{"formula": "Ta2Sr2O5N", "sg": "P4/mmm, No. 123", "xc": "r2SCAN", "quadrupole coupling size (N) [MHz]": 1.71, "highest NQR line (N) [MHz]": 1.28}
{"formula": "pyrite-type RhSe2", "sg": "Pa-3, No. 205", "xc": "r2SCAN", "volume [Å³ per atom]": 18, "experimental value": "volume = 17.84 Å³/atom (diffraction)"}
{"formula": "Al4GaSb2As3", "sg": "R3m, No. 160", "xc": "r2SCAN", "computed smallest direct gap [eV]": 0.315}
{"formula": "Mg3LaAs3", "sg": "P63/mmc, No. 194", "xc": "HSE06 with spin–orbit coupling", "undoped conductivity over relaxation time (a, 600 K) [×10¹⁸ per Ω m s]": 0.00011, "undoped conductivity over relaxation time (a, 900 K) [×10¹⁸ per Ω m s]": 0.010}
{"formula": "(10-10) Ru14B9 surface", "sg": "P-6, No. 174", "xc": "r2SCAN", "surface energy [J/m²]": 3.1}
{"formula": "(100) Sn2Ir2Ba surface", "sg": "P4/nmm, No. 129", "case": "slab thickness = 9.1 Å", "xc": "rev-vdW-DF2", "computed band gap [eV]": 0.0}
{"formula": "Au3PtGa4", "sg": "P4/mmm", "xc": "PET-OMat-S (machine-learned potential)", "volume [Å³ per atom]": 17}
{"formula": "Pd5La2Ge2", "sg": "P4/mmm, No. 123", "xc": "r2SCAN", "field gradient Vzz (Ge) [×10²¹ V/m²]": 9.08, "field gradient's asymmetry (Ge)": 0.00, "quadrupole coupling size (Ge) [MHz]": 43.0, "highest NQR line (Ge) [MHz]": 7.17}